DFT results

At the PBEsol level, tetragonal Cs₂SnBr₂Cl₄ (space group I4/mmm, tetragonal) shows a θD from the mean sound velocity of 130.9 K.
In the lab, Sn (I41/amd) shows a Debye temperature of 200 K (compiled low-temperature limit). At the PBE level, bct Sn (space group I4/mmm, tetragonal) shows a θD from the mean sound velocity of 112.5 K.
At the r2SCAN level, tetragonal ordered Hf₀.₅Ti₀.₅B (space group P4/mmm, tetragonal) shows a θD from the mean sound velocity of 471.4 K.
According to PET-OMAD-S (machine-learned potential), orthorhombic In₃PAsSb (space group Imm2, orthorhombic) has a θD from the mean sound velocity of 221.0 K.